First-principles data

According to r2SCAN meta-GGA, tetragonal yttrium oxyfluoride (P4/nmm, No. 129) has a highest polar LO phonon frequency of 607 cm⁻¹.
At the GGA-PBEsol level, AgCd2BSe4 (I-4, No. 82) shows an atomic volume of 23.3 Å³ per atom.
According to r2SCAN+U, NiScF6 (R-3, No. 148) has a Néel temperature of 9.7 K, a magnetic transition temperature (MFA) of 12 K, a θCW of -10 K, a magnon bandwidth W of 2.1 meV and a spin-wave velocity along the fastest direction of 1.3 km/s.
According to r2SCAN+rVV10 shifted to the HSE06 gap, CdSb2S3Br2 (C2/m, No. 12) has a theoretical excess of the optical onset over the energy gap of 0.08 eV, a direct absorption onset at α = 10 μm⁻¹ of 2.86 eV, a direct contribution to the absorption coefficient at 589 nm of 0.00 per μm and a maximum theoretical PV efficiency for a 0.5-micrometer-thick absorber (direct absorption only) of 16.7 %.
At the r2SCAN meta-GGA level, the (100) surface of ErMn4Al8 (I4/mmm) (ending in ErAl4 over Al) shows a WF of 4.26 eV.
At the r2SCAN+U level, Tl2YNpCl8 (P2/m, No. 10) shows a spin splitting between the valence band edges of 1.23 eV and an opposite-spin conduction band edge above the CBM of 0.27 eV.
According to r2SCAN+rVV10, a substitutionally disordered alloy of MoS0.5Se1.5 (P6_3/mmc, No. 194) has a ΔH_mix of 1.4 meV atom⁻¹, an alloy interaction parameter of 0.011 eV per shared site, a crystallographic density Dx of 6.36 g/cm3 and a volume expansion relative to Vegard's rule of 0.4 %.
At the r2SCAN meta-GGA level, Pd2PtAu (R-3m, No. 166) shows a size of the spin moment per palladium atom with spin-orbit interaction included of 0.00 Bohr magnetons, a size of the spin moment per platinum atom with spin-orbit interaction included of 0.00 Bohr magnetons and a total ms (with SOC) of 0.00 μB per formula unit.
At the r2SCAN + SOC level, AgS2Cl (C2/m) shows a spin splitting ΔEVB of 0.00 meV, a valence-band spin-splitting constant of 0.00 eV Å, a conduction-band spin splitting of 0.00 meV and a spin-splitting coefficient αCB of 0.00 eV Å.
At the r2SCAN meta-GGA level, Sr4CaSi2Sb (I4/mcm, No. 140) shows an E_form of -0.77 eV atom⁻¹.
At the r2SCAN+U+rVV10 and HSE06 level, CoMoTeO6 (P2_12_12, No. 18) shows a strongest infrared line wavenumber of 661 cm⁻¹, an absolute infrared intensity of the most intense band of 1469 km/mol, a sum of IR intensities of 8639 km/mol and a highest polar LO phonon frequency of 981 cm⁻¹.
According to r2SCAN+rVV10, Y5Mn2Te2 (Cmcm, No. 63) has a largest sphere-integrated spin magnetisation of 3.53 Bohr magnetons.
At the SCAN+rVV10 level, BaHN (Pnma) shows an E_form of -0.80 eV atom⁻¹. When BaHN (Fm-3m) is measured, the formation enthalpy is -0.777 eV/atom (298 K).
According to RPBE, Rb2Zn3(SeO3)4 (P2_1/c, No. 14) has an atomic volume of 20.8 Å³ per atom. Experimentally, it has a volume of 17.32 Å³/atom (293 K, diffraction).
At the r2SCAN+rVV10 level, BaZnOTe (P6_3mc, No. 186) shows an atomic volume of 25.4 Å³ per atom.
According to r2SCAN meta-GGA, MnAlCr4S8 (F-43m, No. 216) has a F_vib including zero-point energy at 50 K of 46 meV atom⁻¹, a F_vib including zero-point energy at 100 K of 44 meV atom⁻¹, a F_vib including zero-point energy at 200 K of 32 meV atom⁻¹, a F_vib including zero-point energy at 298 K of 12 meV atom⁻¹, a F_vib including zero-point energy at 600 K of -93 meV atom⁻¹ and a F_vib including zero-point energy at 1000 K of -289 meV atom⁻¹.